Calculated properties

La₂SbSe₅ (Pbam, No. 55) by r2SCAN+rVV10 → principal component of the electric field gradient at the lanthanum site 4.79 ×10²¹ V/m², ηQ(La) 0.84, modulus of the lanthanum nuclear quadrupole coupling e²Qq/h 23.8 MHz, highest La NQR frequency 4.72 MHz, principal component of the electric field gradient at the antimony site -2.21 ×10²¹ V/m², ηQ(Sb) 0.63
ZrAg₂Cl₆ (R3̄, No. 148), +2% biaxial strain in (0001), no Poisson relaxation by PET-MAD-S 1.6+D3(BJ) (machine-learned potential) → minimum optical phonon frequency ω_min at the Γ point (imaginary modes negative) 39.49 1/cm
YLaS₃ (Pnma, No. 62), calculated at 600 K by r2SCAN+rVV10 → frequency at 50% cumulative lattice thermal conductivity for 100 nm grains 54 1/cm, frequency at 90% cumulative lattice thermal conductivity for 100 nm grains 189 1/cm
SrVO₅SeF (Pbca, No. 61), F_{O} defect, on the 8c site with fractional coordinates (0.05, 0.02, 0.37) by r2SCAN with HSE06 band edges → zero-phonon line for electron capture in charge state +1 2.38 eV, reorganisation energy λ for electron capture by a centre of charge +1 0.98 eV, average vibrational quantum for electron capture by a centre of charge +1 73 meV, Huang–Rhys factor S (lower bound, electron capture, q = +1) 13.4, classical barrier for nonradiative electron capture in the +1 charge state 0.50 eV, emission peak energy for radiative electron capture in charge state +1 1.40 eV
V₂Ti₂O₇ (C2/m, No. 12) by r2SCAN+U → E(VB) − E(VB−1) in the spin channel of the valence-band maximum 0.00 eV
SrBiO2Br (Cmcm), Tm on Bi's site by r2SCAN with HSE06 band edges → photoluminescence linewidth at 300 K for recombination of a conduction-band electron with the defect in charge state +1 0.74 eV
Nb₄FeS₈ (P6₃/mmc, No. 194) by DFT-r2SCAN → total magnetic moment per atom 0.00 μ_B/atom
LiCO2 (P21/c), B substituting for C, 1 in 8 by DFT-PBEsol → a 3.582 Å, cell length b 5.056 Å, lattice parameter c 9.516 Å, ⟨dNN⟩ (dopant site, 2-fold coordination) 1.296 Å, volumetric strain based on volume per atom -3.729 %
BaPd2As (I41/amd) by r2SCAN+rVV10 → compression modulus 72 GPa
ZnS (110) [F4̄3m] covered by LaAsTe (001) [Pnma] by r2SCAN+rVV10 → ideal work of separation (W_sep) 0.62 J/m^2, d_min (film–substrate) 2.60 Å, interfacial dipole energy -0.51 eV
cubic SnBaO₃ by HSE06+D3 → calculated band-gap energy 2.96 eV; vs expt.: band gap 3.15 eV (powder, diffuse reflectance)
Cd₂Ge₂As₃P (C2, No. 5) by r2SCAN+rVV10 → B/G 2.05, longitudinal sound velocity vL 4.54 km/s, shear wave velocity 2.47 km/s, vm 2.75 km/s, Debye temperature θD 283 K, κL,min 0.63 W/(m K)
EuCa₂SbBr₃ (P4/mmm, No. 123) by r2SCAN+rVV10 → shortest Ca–Br bond length 3.05 Å, shortest Ca–Sb bond length 3.05 Å, shortest Eu–Br bond length 3.05 Å
amorphous Zr₂Al₂O₇, Ag_{Al} defect, average over sites by DFT-r2SCAN (remark: the same calculation in HSE06 failed its lab check; a learned potential made the glass) → (1+/0) CTL above the VBM 0.35 eV, (0/1−) CTL above the VBM 1.36 eV, (1−/2−) CTL above the VBM 1.72 eV, (0/2−) CTL above the VBM 1.54 eV
RbHfF5 (Cmce) by DFT-r2SCAN → 44 component of the elastic stiffness tensor in Voigt notation 68.6 GPa, 55 component of the elastic stiffness tensor in Voigt notation 0.0 GPa, 66 component of the elastic stiffness tensor in Voigt notation -0.1 GPa
Ba₂As₂S₅ (Pca2₁, No. 29) by DFT-HSE06 → calculated band-gap energy 2.01 eV; vs expt.: band gap 2.02 eV (powder, diffuse reflectance)
W₂LaRbO₈ (C2/m, No. 12), v_{La} defect by DFT-HSE06 (remark: further charges may be stable) → (3+/1+) CTL above the VBM 0.70 eV, (3+/1+) CTL below the CBM 4.49 eV, (1+/3−) CTL above the VBM 1.81 eV, (1+/3−) CTL below the CBM 3.39 eV
AlNi₂Y₄Ge₄ (C2/m, No. 12) by DFT-r2SCAN → unscreened Drude plasma energy 2.62 eV, lowest unscreened intraband plasma energy over electric-field directions 2.21 eV, lowest bulk plasmon energy 15.62 eV, solar absorptance at zero transmittance 49 %, VLT (10 nm film) 23 %, width of the hyperbolic frequency range 0.00 eV
Lu2Si2O7 (P21/c), neutral Si vacancy, 44-atom cell, from the pure elements by r2SCAN+D3(BJ)-ATM (remark: doubtful: it includes the strain energy of another functional's geometry) → defect formation enthalpy ΔHf 15.77 eV
chalcopyrite-type ZnSiP₂, temperature: 300 by Boltzmann equation in the hybrid HSE06 → average κL at 300 K (HSE06, BTE) 27.46 W/(m K), HSE06 Boltzmann-transport lattice thermal conductivity κl along the poorest-conducting direction at 300 K 27.19 W/(m K), ratio of largest to smallest principal lattice thermal conductivity at 300 K from the phonon Boltzmann equation at the HSE06 level 1.03, average fractional linewidth Γ/ω at T = 300 K from the HSE06 phonon BTE 0.62 %, proportion of lattice thermal conductivity due to interband phonon tunnelling at 300 K (Boltzmann transport, HSE06) 0.57 %
C (Fd-3m), interstitial Mo by r2SCAN with HSE06 band edges → (1+/0) CTL below the CBM 4.15 eV
Ni2Pt3Ag (P-3m1) by DFT-r2SCAN → Im ε_inter at ħω = 3 eV 11, Im ε_inter at ħω = 5 eV 5.0
PdCaGe₂ (Immm, No. 71) by DFT-r2SCAN → avg. Bader charge (Ca) 1.40 e, avg. Bader charge (Pd) -0.85 e, avg. Bader charge (Ge) -0.28 e
Sc₆As₅S (C2/m, No. 12) by DFT-r2SCAN → free-carrier plasma frequency 3.34 eV, root-mean-square Fermi velocity 6.82 ×10⁵ m/s, ρλ 30.6 ×10⁻¹⁶ Ω m², lowest Drude plasma frequency 3.29 eV, maximum Drude plasma frequency 3.44 eV, electrical resistivity times electron mean free path (ρ·λ) for transport along the best axis 28.5 ×10⁻¹⁶ Ω m²
FeBa₂F₆ (I4/mmm, No. 139), non-spin-polarized by DFT-r2SCAN (remark: doubtful) → lattice parameter c 16.23 Å
Tl3PaSe4 (Cmmm) by r2SCAN+rVV10 → calculated band-gap energy 0.37 eV
IrCo₃Nb₂ (P6₃/mmc, No. 194) by DFT-r2SCAN → largest on-site spin moment (sphere-integrated) 1.68 μ_B, ΔE (lowest non-altermagnetic order minus lowest altermagnetic order) -101 meV per magnetic atom
Zn₂GeTe₄(101) surface (I4̄2m, No. 121), 16.0-Å-thick slab by HSEsol → conduction band minimum below the vacuum level 4.15 eV
Sc₄AsTe₄ (C2/m, No. 12) by DFT-r2SCAN → mean density of states in a window of roughly ±0.4 eV centred on EF 0.349 states/eV per atom
CaSeO₄·2H₂O (C2/c, No. 15) by r2SCAN+rVV10 → 44 component of the elastic stiffness tensor in Voigt notation 13.9 GPa, 55 component of the elastic stiffness tensor in Voigt notation 21.8 GPa, 66 component of the elastic stiffness tensor in Voigt notation 10.1 GPa, 15 component of the elastic stiffness tensor in Voigt notation -6.3 GPa, 25 component of the elastic stiffness tensor in Voigt notation -6.3 GPa, 35 component of the elastic stiffness tensor in Voigt notation -9.1 GPa
VMnMg₃₀O₃₂ (P4/mmm, No. 123) by r2SCAN+U → hole effective mass along [001] 20 m_0
Al₇Te₁₀ (R32, No. 155) by r2SCAN+rVV10 → 11 component of the elastic stiffness tensor in Voigt notation 42.3 GPa, 12 component of the elastic stiffness tensor in Voigt notation 10.9 GPa, 13 component of the elastic stiffness tensor in Voigt notation 12.6 GPa, 33 component of the elastic stiffness tensor in Voigt notation 59.0 GPa, 44 component of the elastic stiffness tensor in Voigt notation 16.6 GPa, 14 component of the elastic stiffness tensor in Voigt notation -1.6 GPa